PtCuBe2 (I4/mmm) was studied in GGA-PBEsol, where its theoretical density equals 10.97 g/cm³ and its total DOS at the Fermi energy equals 0.31 per eV per atom.
RhIr3Al4 (P4/mmm) was studied in GGA-PBEsol, where its bulk resistivity at room temperature equals 4.9 μΩ-cm.
monoclinic Co5Al3O9F (Pm, monoclinic) was studied in r²SCAN, where its calculated lowest unoccupied minus highest occupied band energy on the Brillouin-zone sampling grid (can exceed the band gap, 0 if smaller than 0.1 eV) equals 0.67 eV.
RhNiTi2 (P4/mmm) was studied in GGA-PBEsol, where its DOS near E_F (about ±0.2 eV) equals 1.151 states/eV per atom, its average electron speed at the Fermi level equals 2.720 10⁵ m/s, its Hill-averaged shear modulus G_H equals 49.97 GPa, its modulus of elasticity (Hill average) equals 138.0 GPa, its single-crystal elastic constant C11 equals 253.2 GPa and its single-crystal elastic constant C12 equals 155.7 GPa.
Within r²SCAN, orthorhombic ZrPtSi (Pnma, orthorhombic) is found to have a ΔE_f of -1.24 eV atom⁻¹.
Heusler TiPd2Al (Fm-3m) was studied in PET-OMAD-S (machine-learned potential) (remark: without LO-TO splitting), where its ω_max(Γ) equals 269 cm⁻¹.
monoclinic sodium tetrachloropalladate(II) (C2/m, monoclinic) (spin polarization neglected) was studied in r²SCAN, where its theoretical density equals 2.86 g/cm³.
rhombohedral calcium bromide (R-3m, rhombohedral) was studied in HSE06, where its calculated band gap equals 5.73 eV.
In experiments on unstrained TiB2 (P6/mmm), the band gap is 0 eV (a metal, no gap). Within r²SCAN, AlB2-type titanium diboride (-1.2% uniaxial deformation along [1-100]) is found to have a calculated band gap of 0.00 eV.
rhombohedral HfTiC (R3m, rhombohedral) was studied in PET-MAD-S 1.6 (machine-learned potential), where its ΔE_f equals -0.73 eV atom⁻¹.
Experiment gives BN (P-6m2) an optical gap of 6.04 eV (deep-UV cryogenic micro-photoluminescence of the exciton). Within PBE0@PBE, hexagonal boron nitride (P-6m2, hexagonal) is found to have a calculated band gap of 6.37 eV.
Experimentally, KAlSi3O8 (microcline, P-1) has a density of 2.56 g/cm³ (amazonite). Within r2SCAN0, KAlSi3O8 (Cm) is found to have a calculated minimum vertical gap between the valence and conduction bands of 8.06 eV, a theoretical density of 2.58 g/cm³ and a ΔE vs. competing phases of -14 meV atom⁻¹.
In the lab, CsB3O5 (P212121) shows an optical gap of 7.42 eV (absorption edge). Within DD-r2SCANH with spin-orbit coupling, CsB3O5 (Cc) is found to have a calculated band gap of 9.44 eV.
Within PET-OMat-S (machine-learned potential), Li2CAs2 (I4/mmm) (remark: doubtful: the cell is unstable against strain in DFT) is found to have a bulk modulus K of 19 GPa.
Within r²SCAN, CaLaNiO4 (I4mm) is found to have a theoretical density of 5.82 g/cm³, a ΔE vs. competing phases of 36 meV atom⁻¹, a crystal binding energy relative to isolated atoms of 5.81 eV atom⁻¹ and a total DOS at the Fermi energy of 0.12 per eV per atom.
hexagonal manganese molybdate (P63mc, hexagonal) was studied in r2SCAN+U, where its maximum local magnetic moment equals 4.01 Bohr magnetons, its net magnetization equals 0.00 T and its ferromagnetic stabilization energy relative to the lowest competing magnetic order equals -9 meV per magnetic atom.
Within r²SCAN, Rb2WS4 (Pnma) is found to have a theoretical density of 3.69 g/cm³, a ΔE vs. competing phases of -136 meV atom⁻¹ and a crystal binding energy relative to isolated atoms of 4.22 eV atom⁻¹.
Within GGA-PBEsol, Cd3Si8C8 (P3m1) is found to have a theoretical density of 4.81 g/cm³ and a total DOS at the Fermi energy of 0.05 per eV per atom.
hexagonal HfBe4Zn (P-6m2, hexagonal) was studied in GGA-PBE, where its ΔE_f equals -0.13 eV atom⁻¹.
Within vdW-DF, orthorhombic Sn2Si3CGe4 (Imm2, orthorhombic) (biaxially strained by +1% in the (001) plane) is found to have a calculated band gap of 0.00 eV.
Within r²SCAN, orthorhombic K2PdAs2 (Cmcm, orthorhombic) is found to have a static dielectric constant ε_0 of 11.9.
rhombohedral P2S19 (R3, rhombohedral) was studied in r2SCAN+D4, where its calculated minimum vertical gap between the valence and conduction bands equals 2.15 eV.
hexagonal Cu2AsCl (P-6m2, hexagonal) (at 8 GPa) was studied in PBE+D3(BJ), where its volume per atom equals 17.2 Å3/atom.
half-Heusler MnRuSb (double counting: fixed, kelvin: 600) was studied in PBEsol+DMFT at 600 K with a fixed double counting, paramagnetic, where its E_g (DMFT, paramagnetic) equals 0.0 eV, its largest dynamically screened local magnetic moment along a single axis in the paramagnetic phase (DMFT) equals 3.5 Bohr magnetons and its maximum DMFT instantaneous local moment √⟨m_z²⟩ equals 3.68 Bohr magnetons.
Within HSE06, trigonal BiGeSbO6 (P312, trigonal) is found to have a volume per atom of 12.7 Å3/atom.
Within r²SCAN, tetragonal yttrium chromate(V) (I41/amd, tetragonal) is found to have a theoretical density of 4.31 g/cm³, a ΔE vs. competing phases of -14 meV atom⁻¹, a crystal binding energy relative to isolated atoms of 6.00 eV atom⁻¹ and a total DOS at the Fermi energy of 0.52 per eV per atom.
pyrite-type PtP2 (Pa-3) was studied in r2SCAN+rVV10, where its ΔE_f equals -0.80 eV atom⁻¹.
Within GGA-PBEsol, K2PtBr4 (P4/mmm) is found to have a conduction-band effective mass of 0.67 mₑ.
trigonal AgCuSn3 (P3m1, trigonal) was studied in AM05, where its DOS near E_F (about ±0.2 eV) equals 0.406 states/eV per atom.
Within r2SCAN+U fit to orders, Fe2TeF4 (I4/mmm) (transition: Néel) is found to have a paramagnetic Curie temperature θ_p by total-energy mapping of magnetic orders of -1002 K, a spin-wave bandwidth (total-energy mapping method) of 93 meV and a magnon speed from a fit to the energies of magnetic configurations of 43.1 km/s.
In the lab, Ca2FeReO6 (P21/c) shows an ordered moment of 4.2 μB (monoclinic double perovskite, low-temperature phase 2, for Fe, 2 K, neutron powder diffraction) and a saturation moment per atom of 0.312 μB (polycrystal, 4 K, extraction magnetometry at 30 T). double perovskite Ca2FeReO6 was studied in r²SCAN, where its maximum local magnetic moment equals 3.74 Bohr magnetons, its net magnetization equals 0.00 T and its ferromagnetic stabilization energy relative to the lowest competing magnetic order equals -79 meV per magnetic atom.
Experiment gives Na2CO3 (C2/m) a formation enthalpy of -1131 kJ/mol, or -1.954 eV/atom (298 K). orthorhombic soda ash (Pmmn, orthorhombic) was studied in r²SCAN, where its ΔE_f equals -1.86 eV atom⁻¹.